r2SCAN gives Cu3Au4Ga [Cmmm] a field gradient Vzz (Ga) of 12.8 ×10²¹ V/m², a field gradient's asymmetry (Ga) of 0.40, a quadrupole coupling size (Ga) of 53.1 MHz and a highest NQR line (Ga) of 27.3 MHz.
r2SCAN gives Ru2FeGa [Fm-3m] a formation energy of -0.23 eV/atom.
r2SCAN+rVV10 gives a Zr(10-11)/Sc5Ge3(10-10) junction a work of separation of 3.03 J/m², a shortest distance across of 2.75 Å and a contact potential of -0.633 eV.
GW (G0W0@r2SCAN) gives chalcopyrite Ga2AsP [I-42d] a calculated least direct gap of 2.13 eV, a quasiparticle weight at valence top of 0.78, a quasiparticle weight at conduction bottom of 0.79, a calculated band gap with spin-orbit coupling of 2.07 eV and a calculated least direct gap with spin-orbit coupling of 2.07 eV. Experimentally, GaP0.5As0.5 (alloy, F-43m) has a smallest direct gap of 2.04 eV (polycrystal, 1e+17 carriers per cm³, 300 K, electroreflectance) and a band gap of 2.05 eV.
r2SCAN predicts that LaYV2O8 [I-4m2] has an elastic constant (C11) of 221 GPa, an elastic constant (C12) of 42.5 GPa, an elastic constant (C13) of 82.0 GPa, an elastic constant (C33) of 304 GPa, an elastic constant (C44) of 41.7 GPa and an elastic constant (C66) of 10.6 GPa.
HSE06 gives a Ge–Ge defect pair (Ge(Si)–Ge(Si)) in 4H-SiC a binding energy (positive if they attract) (Fermi level at the valence band's top) of -0.03 eV, a binding energy (positive if they attract) (Fermi level at mid-gap) of -0.03 eV, a binding energy (positive if they attract) (Fermi level at the conduction band's bottom) of -0.03 eV and a binding energy (positive if they attract) (between neutral defects) of -0.03 eV.
r2SCAN+rVV10 gives K4La3UTe8 [R-3m] a volume of 38.1 Å³/atom.
r2SCAN+U gives NH5VSe2O7 [P21/m] a mean Bader basin volume (N) of 15.1 Å³, a mean Bader basin volume (H) of 2.4 Å³, a mean Bader basin volume (V) of 7.4 Å³, a mean Bader basin volume (Se) of 14.0 Å³ and a mean Bader basin volume (O) of 14.7 Å³.
r2SCAN+U predicts that TiV3O9 [Cc] has a formation energy of -2.53 eV/atom.
r2SCAN predicts that the (2-1-19) surface of CrSi12As6 [R-3] has a surface energy of 0.53 J/m2.
r2SCAN gives CsLiCd3O4 [Cm] an energy above hull of 15 meV/atom, a cohesive energy of 3.23 eV/atom and a density of 6.25 g/cm³.
r2SCAN gives MgNi4Rh [F-43m] a mean Bader basin volume (Mg) of 5.2 Å³, a mean Bader basin volume (Ni) of 12.4 Å³ and a mean Bader basin volume (Rh) of 18.4 Å³.
LDA gives BaIrGa2 [P63/mmc] (remark: doubtful: it includes the strain energy of another functional's geometry) a formation energy of -0.49 eV/atom.
r2SCAN gives CaGeO3 [R-3] a bulk modulus of 159 GPa. When CaGeO3 (orthorhombic perovskite, Pnma) is measured, the bulk modulus is 194 GPa (single crystal, high-pressure single-crystal X-ray diffraction).
r2SCAN with HSE06 band edges gives a Bi monovacancy in Aurivillius-phase SrBi2Ta2O9 [Cmc21] (in the growth that favours it most) (remark: further charges may be stable) a formation energy with Fermi level at valence band top (charge +2) of 1.82 eV, a formation energy with Fermi level at valence band top (charge +1) of 2.94 eV, a formation energy with Fermi level at valence band top (charge 0) of 4.62 eV, a formation energy with Fermi level at valence band top (charge -1) of 6.43 eV and a formation energy with Fermi level at valence band top (charge -3) of 8.52 eV.
r2SCAN+U+rVV10 gives Fe3IBr7 [P1] a hole density of states mass of 3.6 m_e, an effective density of valence states at 300 K of 1.7e+20 per cm³ and a distance to the next valence band of its spin of 0.04 eV.
r2SCAN+rVV10 gives C3H6ClN3O4 [Cmc21] a mean Bader charge (C) of 0.34 e, a mean Bader charge (H) of 0.27 e, a mean Bader charge (O) of -0.45 e, a mean Bader charge (N) of -0.03 e and a mean Bader charge (Cl) of -0.76 e.
r2SCAN predicts that BiMg2IrO8 [Cmmm] (at 600 K) has a lattice thermal conductivity (a) of 4.8 W/(m K), a lattice thermal conductivity (b) of 3.9 W/(m K) and a lattice thermal conductivity (c) of 8.5 W/(m K).
r2SCAN+rVV10 gives C18H10Br2N2O4 [P21/c] an electrons per atom (filled shells, N 2p) of 3.5, a band centre from the valence band top (filled shells, N 2p) of -4.91 eV, an electrons per atom (filled shells, Br 4p) of 5.0 and a band centre from the valence band top (filled shells, Br 4p) of -2.55 eV.
r2SCAN+rVV10 gives a BP(110)/Ge(110) junction a work of separation of 2.12 J/m², a shortest distance across of 2.05 Å and an interface dipole of 0.68 eV.
r2SCAN+rVV10 gives a neutral Cu interstitial defect in In2PbBr6 [R3] (36-atom cell) a net spin moment of the cell of 1 μB and a largest spin moment on one atom of 0.358 μB.
HLE17 gives InBi [P4/nmm] (+0.75% shear strain between [100] and [001]) a density of states within about 0.2 eV of the Fermi level of 0.262 states/eV per atom and a mean Fermi velocity of 6.621 10⁵ m/s.
r2SCAN predicts that Y2IrPd [P4/mmm] has a colour CIELAB (L*) of 75, a colour CIELAB (a*) of 3, a colour CIELAB (b*) of 15 and a colour CIELAB (C*) of 15.
r2SCAN predicts that SrAg2Si2 [P4/nmm] has a nearest neighbours (Ag–Si) of 2.54 Å and a nearest neighbours (Sr–Si) of 3.33 Å.
HSE06 gives B on the Cu site (5-fold site) in alpha-Cu3V2O8 (1 in 6) a calculated gap between filled and empty levels of 0.696 eV, a net spin moment of the cell of 4 μB and a largest spin moment on one atom of 0.754 μB.
WC predicts that Zn substituting for Fe in Fe2PtPdSi2 [P4mm] (1 in 8) has a density of states within about 0.4 eV of the Fermi level of 0.640 states/eV per atom, a spin polarisation near the Fermi level of -63.28 %, a net spin moment of the cell of 11.25 μB and a largest spin moment on one atom of 2.245 μB.
r2SCAN with spin–orbit coupling predicts that Si2HI [P21] has a valence spin splitting of 5 meV, a valence spin splitting coefficient α of 0.14 eV Å and a conduction spin splitting of 0.00 meV.
r2SCAN+rVV10 gives TlHoTe2 [R-3m] (at 300 K) a median free path (heat carriers) of 16 nm, a median speed (heat carriers) of 1.4 km/s and a median lifetime (heat carriers) of 10 ps.
r2SCAN predicts that Cu3TaTeSe2S [Cm] (at 300 K) has a cubic forces at classical thermal displacements percent of harmonic of 19, a four phonon percent of heat carrying phonons scattering of 8 and a tunnelling percent of conductivity of 1.
r2SCAN predicts that Rb2LiYF6 [Fm-3m] has a mean Bader basin volume (Rb) of 23.6 Å³, a mean Bader basin volume (Li) of 3.2 Å³, a mean Bader basin volume (Y) of 11.9 Å³ and a mean Bader basin volume (F) of 15.5 Å³.
rSCAN gives MgPb3S4 [C2/m] (remark: doubtful: it includes the strain energy of another functional's geometry) a formation energy of -0.89 eV/atom.
r2SCAN predicts that AgGaGeSe4 [I-4] has a powder d of 49.4 pm/V, a largest d with pump and harmonic polarised alike of 67.6 pm/V and a Miller ratio of 0.164 pm/V.